With DFT-r2SCAN, we obtain for AgNbSe3(100) surface [Cmcm] (t_film = 5.2 Å) a mean nearest-neighbour (NN) spacing of 2.534 Å, a z_max − z_min of the slab's atomic positions of 3.978 Å and a minimum distance between any two atoms of 2.403 Å.
Calculations on Sr3Ge4Si2 [C2/m] with DFT-r2SCAN yield an unscreened intraband plasma energy of 3.86 eV, a lowest principal unscreened plasma frequency of 2.88 eV, a lowest plasmon frequency of 13.29 eV, a localized surface plasmon resonance quality factor −ε_1/ε_2 at 633 nm of 0.12, a total solar absorptance of an opaque surface of 48 % and a T_vis of a 10 nm film of 41 %.
With r2SCAN shifted to the HSE06 gap, we obtain for MgSc2HfO6 [R3] an ordinary refractive index at 589 nm of 1.99 and an index of refraction for c-polarized light (589 nm) of 1.94.
Calculations on Y3Pd4P4 [Immm] with DFT-r2SCAN yield an imaginary dielectric function ε_2 (interband only) at 0.5 eV of 31, an imaginary dielectric function ε_2 (interband only) at 0.75 eV of 24, an imaginary dielectric function ε_2 (interband only) at 1 eV of 18, an imaginary dielectric function ε_2 (interband only) at 1.25 eV of 13, an imaginary dielectric function ε_2 (interband only) at 1.5 eV of 12 and an imaginary dielectric function ε_2 (interband only) at 2 eV of 13.
Calculations on FeScIrO6 [P-31c] (absolute temperature 300 K) with r2SCAN+U yield an a-axis lattice thermal conductivity of a single 100 nm grain of 3.8 W/mK, a lattice contribution to the thermal conductivity along b within one grain of size 100 nm of 3.8 W/mK and a κ_L ∥ c (within one 100 nm grain) of 3.5 W/mK.
With r2SCAN+rVV10, we obtain for amorphous (ZnO)0.58(Ga2O3)0.148(ZrO2)0.237(In2O3)0.036 (remark: a learned potential made the glass) an electronic contribution to the dielectric constant of 4.01 and a zero-frequency dielectric constant of 15.2.
With DFT-r2SCAN, we obtain for AgAlSnSe4 [Imma] a G of 23.0 GPa, a tensile modulus of 61.6 GPa, a lateral contraction ratio ν of 0.34, a crystal density of 5.60 g cm⁻³, a modulus of hydrostatic compression of 64.3 GPa and a universal anisotropy of 1.6.
With r2SCAN+U, we obtain for Mn3Cr3W2O16 [P1] a dE_g/dP of 6.8 meV/GPa, a calculated ∂E_g/∂(ln V) of -0.86 eV, a calculated dE_g^dir/d ln V of -1.08 eV, a log-log slope of magnetic moment versus volume of 0.32 and a modulus of hydrostatic compression of 126 GPa.
Calculations on CaNiRuGa2 [I-4m2] with DFT-r2SCAN yield an imaginary dielectric function ε_2 (interband only) at 3 eV of 10 and an imaginary dielectric function ε_2 (interband only) at 5 eV of 3.8.
With DFT-PBEsol, we obtain for Ni2PdPtSi2 [P21/m] (superlattice, 2/2 stacking) an electronic density of states near the Fermi level (within about 0.4 eV) of 0.199 states/eV per atom.
Calculations on Cs2LiCdBr5 [Cmc21] with r2SCAN+rVV10 shifted to the HSE06 gap yield an index of refraction for a-polarized light (589 nm) of 1.79, a n (E ∥ b, λ = 589 nm) of 1.80 and an index of refraction for c-polarized light (589 nm) of 1.77.
With DFT-r2SCAN, we obtain for a neutral B monovacancy (VB) in Sr3(BO3)P [P63/mmc] (B-rich growth conditions) a formation energy of 9.8 eV.
In experiments on YCu3Mn4O12 (Im-3), the saturation moment per atom is 0.47 μB (distorted perovskite, NaMn7O12 type, 4.2 K, magnetisation isotherms). With r2SCAN+U, we obtain for A-site-ordered perovskite YCu3Mn4O12 [Im-3] a μ_0M_s of 0.61 T and a DOS spin polarization at E_F of 100 %.
With DFT-r2SCAN, we obtain for Mg3Ir2Ga [Fd-3m] an optical absorption per unit volume of a small spherical particle in water between 400 and 700 nm of 15 μm²/μm³ and an optical absorption per unit volume of a small spherical particle in water between 700 and 1350 nm of 4.8 μm²/μm³.
With DFT-r2SCAN, we obtain for AuV2O6 [C2/c] a Curie–Weiss temperature of -142 K.
With DFT-r2SCAN, we obtain for YTh2B6C3 [P6/mmm] a reflectance dip wavelength of 480 nm and a minimum reflectance of the dip of 37 %.
With DFT-PBEsol, we obtain for Sc2Mn3Fe(10-12) surface [P63/mmc] a work function φ of 3.5 eV.
Calculations on Mg6RhAg5 [Immm] with DFT-r2SCAN yield an electric field gradient (EFG) V_zz at rhodium nuclei of 0.93 ×10²¹ V/m² and a η_Q(Rh) of 0.67.
Calculations on CaNi2Si [Pmmn] (keeping the BaNi2Si lattice) with DFT-PBEsol yield an electronic density of states near the Fermi level (within about 0.2 eV) of 0.488 states/eV per atom.
With r2SCAN+rVV10, we obtain for WMoSe2S2 [P3m1] (remark: without LO-TO splitting) a top zone-centre optical mode of 461 1/cm.
Experimentally, CsBi4Te6 (C2/m) has a = 51.92, b = 4.402, c = 14.512 Å (single crystal, 293 K, single-crystal X-ray diffraction, on the paper's own axes). Calculations on cesium bismuth telluride [C2/m] with optB86b-vdW yield a cell parameter a of 52.024 Å, a lattice parameter b of 4.412 Å, a c of 14.476 Å and a unit-cell angle β of 101.44 deg.
With DFT-r2SCAN, we obtain for N on O's site next to Sn on In's site in InGaZnO4 [P2/m] (an ordered alloy) (remark: N_O–Sn_In(+5) may not be converged; N_O(+4) may not be converged) a binding energy E_b (isolated defects minus complex) for N_O^{4+} + Sn_In^{1+} → (N_O-Sn_In)^{5+} of -1.29 eV.
Calculations on MoSTe on WSi2N4 with r2SCAN+rVV10 with HSE06 band edges yield a band offset CBM(top layer) − CBM(bottom layer) of -0.249 eV.
With DFT-r2SCAN, we obtain for RbVP2O8 [C2/m] (remark: doubtful) a m_e* of 1.50 mₑ.
Calculations on Cu on the Mg site (CuMg) in Mg2PN3 [Cmc21] with r2SCAN with HSE06 band edges yield a (1+/0) defect level above the top of the valence band of 0.44 eV, a (1+/0) defect level below the bottom of the conduction band of 4.63 eV, a (0/1−) defect level above the top of the valence band of 1.79 eV and a (0/1−) defect level below the bottom of the conduction band of 3.27 eV.
Calculations on ScMgNi [Cmcm] with DFT-r2SCAN yield a D(E_F) of 0.63 per eV per atom.
With r2SCAN+rVV10, we obtain for the LiTaO3 (11−20)–TiN (001) interface an interface spacing of 1.91 Å.
With DFT-PBEsol, we obtain for ScAl4Sb4P [I-4] (remark: doubtful) a m_e* of 0.61 mₑ.
With r2SCAN+rVV10, we obtain for BaIn2Se2S2 [Cccm] an In quadrupolar coupling constant C_Q (absolute value) of 148 MHz, a highest In NQR frequency of 24.4 MHz, an electric field gradient (EFG) V_zz at selenium nuclei of -22.3 ×10²¹ V/m², a η_Q(Se) of 0.34, an electric field gradient (EFG) V_zz at sulfur nuclei of -9.56 ×10²¹ V/m² and a η_Q(S) of 0.52.
Calculations on BaLa2Mg2In2 [R-3m] with DFT-r2SCAN yield an In 5s orbital occupancy per atom of 1.4, a band center ε_5s − E_F of occupied In states of -5.70 eV, an In 5p orbital occupancy per atom of 3.1 and a band center ε_5p − E_F of occupied In states of -1.57 eV.
With PBEsol+SOC, we obtain for Fe7Pt2Ni5 [P4/mmm] an electronic density of states near the Fermi level (within about 0.4 eV) of 0.840 states/eV per atom, a maximum atom-resolved spin moment of 2.639 Bohr magnetons and a maximum absolute local orbital moment of 0.060 Bohr magnetons.
With DFT-r2SCAN, we obtain for Zr6RuIr5 [P2/m] a Zr 4d orbital occupancy per atom of 3.0, a band center ε_4d − E_F of occupied Zr states of -3.21 eV, a Ru 4d orbital occupancy per atom of 7.4, a band center ε_4d − E_F of occupied Ru states of -2.62 eV, an Ir 5d orbital occupancy per atom of 8.0 and a band center ε_5d − E_F of occupied Ir states of -3.43 eV.